First-principles data

Sc2CrAl3 (P63/mmc)
functional: r²SCAN
average volume per atom: 18 Å³ per atom

strontium platinum oxide (SrPtO3) (Pnma)
functional: r²SCAN
effective mass of electrons along the crystallographic b axis: 1.9 m0
electron effective mass along c: 2.0 m0
electron m* (∥ a): 2.1 m0

ThCr2Si2-type Ni2PrAs2
functional: r²SCAN
average volume per atom: 17 Å³ per atom

Sc-Rh compound Sc3Rh2 (P-3m1), (0001) face, 5.5 Å slab
functional: HSE06
remark: doubtful: it includes the strain energy of another functional's geometry
surface energy: 1.0 J m⁻²

vanadium boride (V3B2) (P4/mbm), (001) in-plane biaxial strain of +1.6%
functional: PBEsol
RI at 589 nm: 3.528
RI at 193 nm: 1.413

cesium manganese bromide (Cs2MnBr4) (Pnma)
functional: r2SCAN+U+rVV10
Bader volume averaged over Cs sites: 39.9 Å³
Bader volume averaged over Mn sites: 14.8 Å³
Bader volume averaged over Br sites: 42.9 Å³

magnesium beryllium cadmium selenide (MgBeCd4Se6) (P3m1)
functional: r²SCAN
formation energy from the elements: -0.8 eV per atom

AgTl2ICl4 (P2/m)
functional: r2SCAN+rVV10 shifted to the HSE06 gap
theoretical blueshift of the absorption onset from the bandgap: 0.22 eV
α_direct at λ = 589 nm: 0.00 per μm
η_max of an ideal 0.5 μm thick solar cell (direct transitions only): 8.8 %

SrGeSe3 (C2/m)
functional: r2SCAN+rVV10
CBM effective mass: 0.34 m0

Ir2ZrAl (P4/mmm)
functional: r²SCAN
elastic tensor component C11: 393 GPa
elastic tensor component C12: 107 GPa
elastic tensor component C13: 166 GPa
elastic tensor component C33: 382 GPa
elastic tensor component C44: 93.8 GPa
elastic tensor component C66: 80.2 GPa

fcc Pt(100)/cubic PbTiO3(100) stack
functional: r2SCAN+rVV10
minimum interfacial distance: 2.12 Å
interface dipole barrier: 1.61 eV

Y5RuSn2 (Pnma)
functional: r²SCAN
minimum Y–Ru interatomic distance: 2.75 Å
minimum Y–Sn interatomic distance: 3.13 Å

Ba-Pd-In-Sn compound BaPd2InSn (P4/nmm)
functional: r²SCAN
resistivity × MFP, worst axis: 27.3 ×10⁻¹⁶ Ω m²

rubidium sodium mercury fluoride (Rb2NaHgF6) (I4/mmm)
functional: r2SCAN+SOC
m_orb(Hg) for M ∥ c: 0.236 μ_B
local orbital moment on Hg for spin quantisation along the a axis: 0.079 μ_B

iron protactinium sulfide (FePa2S6) (P21/c)
functional: r²SCAN
avg. Bader charge (Fe): 1.12 e
avg. Bader charge (Pa): 2.33 e
avg. Bader charge (S): -0.96 e

C2H10Cr2N2O7 (C2/c)
functional: r2SCAN+U+rVV10
shear modulus μ: 12.9 GPa
E: 33.7 GPa
Poisson's coefficient ν: 0.31
D_calc: 2.27 g/cm^3
K: 28.2 GPa
Ranganathan–Ostoja-Starzewski anisotropy index: 1.2

potassium gallium bromide (KGaBr6) (P1), uniaxial [001] strain of -2%
functional: LDA
remark: doubtful
hole effective mass m_h* harmonically averaged over directions: 2.836 m0

RbCr(SO4)2 (P-3)
functional: HSE06
magnitude of the largest Cr magnetic moment within atomic spheres: 2.47 μ_B

antiperovskite ZnNi3C(310) surface, NM calculation
functional: r²SCAN
surface energy: 1.9 J m⁻²

lead zinc indium oxide (PbZnIn2O6) (R3)
functional: r2SCAN shifted to the HSE06 gap
theoretical blueshift of the absorption onset from the bandgap: 0.54 eV
optical absorption edge at 10 μm⁻¹ (direct transitions only): 3.11 eV
α_direct at λ = 589 nm: 0.19 per μm
η_max of an ideal 0.5 μm thick solar cell (direct transitions only): 12.8 %

iron aluminum iodide (FeAl2I8) (C2/m)
functional: r2SCAN+U+rVV10
m*_h,b: 1.8 m0
hole effective mass at 28° from the c axis: 3.8 m0
effective mass of holes at an angle of 5° to [10−1]: 6.7 m0

cesium chromium bromide (Cs2CrBr6) (Fm-3m), uniaxial [110] strain of +3%
functional: WC
magnetic moment: 0.2 μB per atom

D03 Fe3Si(111) on an InSe(0001) [P63/mmc] substrate
functional: r2SCAN+rVV10 with HSE06 band edges
remark: this method failed a lab check: a barrier's change between two metals on one substrate
Φ_Bn: 0.96 eV
Φ_Bp: 0.16 eV

barium gadolinium oxide (BaGdO2) (R-3m)
functional: r²SCAN
B_0: 104 GPa

monoclinic In2Ge2O7
functional: r²SCAN
formation energy from the elements: -1.8 eV per atom

yttrium cobalt oxide (Y6CoO12) (R-3), lattice fixed to that of Sc6CoO12
functional: r²SCAN
remark: without LO-TO splitting
highest-frequency Γ mode without LO–TO splitting: 762 1/cm

scandium copper silicide (ScCuSi) (Pnma), conduction electrons
functional: HSE06+SOC
highest power factor normalised by the relaxation time at room temperature: 1.1 ×10¹⁰ W/(m K² s)
highest power factor normalised by the relaxation time at 600 K: 3.4 ×10¹⁰ W/(m K² s)
highest power factor normalised by the relaxation time at 900 K: 4.7 ×10¹⁰ W/(m K² s)

C15H13N3O2 (P-1)
functional: r2SCAN+rVV10
shear modulus μ: 6.0 GPa
E: 15.5 GPa
Poisson's coefficient ν: 0.29
D_calc: 1.46 g/cm^3
K: 11.3 GPa
Ranganathan–Ostoja-Starzewski anisotropy index: 2.3

zinc nickel aluminum oxide (ZnNiAlO4) (C2/c)
functional: r2SCAN+U shifted to the HSE06 gap
principal refractive index at 589 nm (22° from a): 2.56
index of refraction for b-polarized light (589 nm): 2.65
n (λ = 589 nm, E at 21° to c): 2.87

C7H10OS4Si (P-1)
functional: r2SCAN+rVV10
average volume per atom: 12 Å³ per atom
experimental value: volume 12.59 Å³/atom (296 K, diffraction)

CsCl-type ThTe(110)/tetragonal AlInP2(112) [zincblende (110)] stack
functional: r2SCAN+rVV10
remark: this method failed a lab check: work of separation
W_sep: 1.49 J m⁻²

barium ruthenium rhodium germanide (Ba2RuRhGe2) (P-4m2)
functional: HSE06
remark: doubtful: it relaxed to a cell whose proportions differ from the given one's by over 8%; without LO-TO splitting
highest-frequency Γ mode without LO–TO splitting: 269 1/cm